## Ra₂SrRuO₆ (Fm3̄m, no. 225)
r²SCAN results
ħω_p (intraband, unscreened): 0.72 eV
energy of the lowest plasmon mode: 0.70 eV
width of the transparent window on the high-energy side of the plasmon: 0.37 eV
opaque-surface solar absorptance α_sol: 78 %
light transmittance τ_v of a 10 nm layer: 67 %
mean interband ε″ (800–2500 nm): 1.9

## EuIr₄B₄ (P4₂/n, no. 86)
r²SCAN results
unsigned on-site spin magnetic moment (Eu, w/ SOC): 6.58 Bohr magnetons

## Gd₂BiO₂(001) deposited on CaS(100)
r2SCAN+rVV10 results
shortest film–substrate distance: 2.86 Å
potential step due to the interface dipole: 1.41 eV

## Pu₂O₂S (P3̄m1, no. 164), +2.4% axial strain in the [0001] direction
PBEsol+U+SOC results
calculated band gap: 1.16 eV

## SrYCuTeSe₂ (Cmcm, no. 63)
r2SCAN+rVV10 results
remark: elastically unstable
second-order elastic constant C44: -14.0 GPa
second-order elastic constant C55: 28.2 GPa
second-order elastic constant C66: 34.7 GPa

## In₅NP₃As (R3m, no. 160), (112̄0) surface plane, 6.1 Å thick film
GGA-PBEsol results
calculated min. direct gap: 0.657 eV

## a-Si₃₀C₇₀ (density 2.154 g/cm³)
r2SCAN+rVV10 results
remark: a learned potential made the glass
Cahill-Watson-Pohl minimum thermal conductivity at room temperature: 1.4 W m⁻¹ K⁻¹
Cahill-Pohl minimum thermal conductivity at high temperature: 2.1 W m⁻¹ K⁻¹
compressional wave velocity: 9.44 km/s
transverse sound velocity: 5.56 km/s

## Sc₂TiO₅ (Cmc2₁, no. 36)
r²SCAN results
magnetic moment per atom: 0.00 μ_B/atom

## face-centered cubic Au, -1.5% axial strain in the [001] direction
HISS results
atomic volume: 17.5 Å³/atom
measured: unstrained Au (Fm-3m): volume = 16.88 Å³/atom (293 K, diffraction)

## CsRbPaBr₆ (P3̄1c, no. 163)
r2SCAN+rVV10 results
average partial charge on cesium by Bader partitioning: 0.87 e
average partial charge on rubidium by Bader partitioning: 0.87 e
average partial charge on protactinium by Bader partitioning: 2.33 e
average partial charge on bromine by Bader partitioning: -0.68 e

## BaCu₃Pd₄O₁₂ (Im3̄, no. 204)
r2SCAN+U results
minimum Cu–O interatomic distance: 1.93 Å
minimum Pd–O interatomic distance: 2.02 Å
minimum Ba–O interatomic distance: 2.75 Å

## RbLiCoI4 (P21/m)
r2SCAN+U+rVV10 results
energy above hull (E_hull): 31 meV per atom
density ρ: 4.22 g cm⁻³
heat of formation with spin-orbit effects included: -0.967 eV per atom

## CsBa₂(N₃)₅ (Pnma, no. 62)
r²SCAN results
Cs 5p orbital occupancy per atom: 6.0
Cs 5p-band center vs. VBM (occupied states): -7.18 eV
Ba 5p orbital occupancy per atom: 6.0
Ba 5p-band center vs. VBM (occupied states): -11.19 eV
N 2p orbital occupancy per atom: 3.3
N 2p-band center vs. VBM (occupied states): -4.07 eV

## ordered CuGaTe₁.₅Se₀.₅ (C2, no. 5), (001) surface plane
r2SCAN+rVV10 results
surface energy: 0.58 J/m^2

## GaAsO₄ (C222₁, no. 20)
r²SCAN results
remark: without LO-TO splitting
ω_max(Γ): 955 cm^-1

## ThOsH6 (R-3m), at 2 GPa
PBEsol+SOC results
frequency of the lowest Γ-point optical mode (negative values denote imaginary frequencies): 77.14 cm^-1

## W3SiO8 (C222)
SOGGA11 results
atomic volume: 10.7 Å³/atom

## AgAuAl₂O₄ (P6̄m2, no. 187), +1% axial strain in the [0001] direction
r²SCAN results
a: 2.884 Å
cell length c: 12.37 Å
density ρ: 7.882 g cm⁻³
average distance from each atom to its closest neighbor: 1.973 Å
min. Ag–1NN distance: 2.130 Å
first-shell Ag bond distance (max.): 2.130 Å

## AcInTe₂ (R3̄m, no. 166)
r2SCAN+rVV10 results
hole effective mass in the ab plane: 0.24 m0
c-axis hole effective mass: 0.21 m0

## Zr₂TaAl₂ (P4/mbm, no. 127)
r²SCAN results
enthalpy of formation: -0.33 eV per atom

## NbRuSn (P-62m)
r²SCAN results
average partial charge on niobium by Bader partitioning: 1.02 e
average partial charge on ruthenium by Bader partitioning: -1.01 e
average partial charge on tin by Bader partitioning: -0.01 e

## BaTa2F12 (P1)
r²SCAN results
static dielectric constant: 6.1

## In₃Ga₃P₂Sb₄ (Cm, no. 8), Sb_Ga⁰ (next to 2 P and 2 Sb), supercell size: 36 atoms
optB88-vdW results
DOS near E_F (about ±0.4 eV): 0.124 states/eV per atom

## alpha-Li₃N
r²SCAN results
remark: has imaginary modes; without LO-TO splitting
ω_max(Γ): 681 cm^-1

## W₂O₃(PO₄)₂ (Pnma, no. 62)
HSE results
calculated band gap: 3.98 eV

## LaCoGe2 (Cmcm)
r²SCAN results
magnetic moment per atom: 0.00 μ_B/atom

## MnFeCl₆ (C2/m, no. 12)
HSE results
maximum absolute site-projected moment within Fe spheres: 4.04 Bohr magnetons
maximum absolute site-projected moment within Mn spheres: 3.74 Bohr magnetons
maximum absolute site-projected moment within Cl spheres: 0.12 Bohr magnetons

## ordered SrPtSi₁.₅Ge₁.₅ (C2, no. 5)
HSEsol results
DOS near E_F (about ±0.4 eV): 0.254 states/eV per atom
enthalpy of mixing ΔH_mix from the I4mm end members SrPtGe₃ and SrPtSi₃: 3.031 meV per atom

## LN-type ZnTiO₃, +2.4% axial strain in the [0001] direction
GGA-PBEsol results
energy relative to the unstrained structure: 3.236 meV per atom
tension-positive uniaxial stress: 4.660 GPa

## Hf2PtAu (Cmmm)
r²SCAN results
density ρ: 16.57 g cm⁻³
average distance from each atom to its closest neighbor: 2.900 Å
a: 6.663 Å
unit-cell edge length b: 6.674 Å
cell length c: 3.377 Å
avg. NN distance at the Hf site (12 neighbors): 3.045 Å

## MgIrTaO6 (P42nm)
r²SCAN results
Mg root mean square displacement (1D RMSD) at 298 K: 0.071 Å
Ir root mean square displacement (1D RMSD) at 298 K: 0.050 Å
Ta root mean square displacement (1D RMSD) at 298 K: 0.061 Å
O root mean square displacement (1D RMSD) at 298 K: 0.073 Å

## ordered Hg₀.₅Zn₀.₅Te (I4̄2d, no. 122)
r2SCAN+rVV10 results
lattice thermal conductivity along the most conductive direction at room temperature (BTE, r2SCAN): 1.09 W m⁻¹ K⁻¹